DFT results

1. LaHS2 [P21/m]: HSE12s calculated smallest valence-to-conduction band gap at the same k-point 3.391 eV
2. Li4Sr4Bi3Sb [I4mm, no. 107], +1.5% uniaxial strain along [100], other dimensions held: GW (G0W0@r2SCAN) calculated smallest valence-to-conduction band gap at the same k-point 1.508 eV
3. NaSrAs (1 1 0) [F-43m, no. 216], 7.6 Å film: r2SCAN calculated smallest valence-to-conduction band gap at the same k-point 1.098 eV
4. Rb2AuAgS2 [C2/m, no. 12]: HSE06 calculated smallest valence-to-conduction band gap at the same k-point 2.534 eV
5. calcium metagermanate [Pm-3m, no. 221], on the lattice of CaSiO3: LDA calculated smallest valence-to-conduction band gap at the same k-point 3.903 eV
6. Cu2ZnSnS4 [I-4], -4.5% uniaxial strain along [001]: PBEsol+D3(BJ) calculated smallest valence-to-conduction band gap at the same k-point 0.150 eV
7. C2H12N12O4 [C2/c, no. 15]: HSE06+D3 calculated smallest valence-to-conduction band gap at the same k-point 3.500 eV
8. Zn2SbBr [I-42d]: RS-DDH calculated smallest valence-to-conduction band gap at the same k-point 1.867 eV
9. Cd2SnMgO4 [Imm2, no. 44]: HSE06 calculated smallest valence-to-conduction band gap at the same k-point 2.073 eV
10. pyrite-type zinc dioxide (1 1 0), 8.6 Å film: HSE06 calculated smallest valence-to-conduction band gap at the same k-point 3.287 eV
11. LiInSe2 [R-3m]: TM calculated smallest valence-to-conduction band gap at the same k-point 1.302 eV; vs measured: LiInSe2 (Pna21): band gap 2.85 eV
12. sulfur(IV) oxide [P212121, no. 19]: TASK calculated smallest valence-to-conduction band gap at the same k-point 3.849 eV
13. BaSrCu2P2 [P-3m1]: HSE06 (remark: doubtful) calculated smallest valence-to-conduction band gap at the same k-point 1.004 eV
14. calcium indium oxide [Fd-3m, no. 227]: PBEsol calculated smallest valence-to-conduction band gap at the same k-point 2.105 eV; vs measured: CaIn2O4 (orthorhombic, Pnma): band gap 3.88 eV (powder, diffuse reflectance)
15. bismuth indate [Pna21, no. 33], -0.8% uniaxial strain along [010]: PBEsol calculated smallest valence-to-conduction band gap at the same k-point 2.937 eV
16. silicon(IV) selenide [P-3m1, no. 164], +2.25% biaxial strain in the (0001) plane, other dimensions held: LDA (VWN) calculated smallest valence-to-conduction band gap at the same k-point 1.051 eV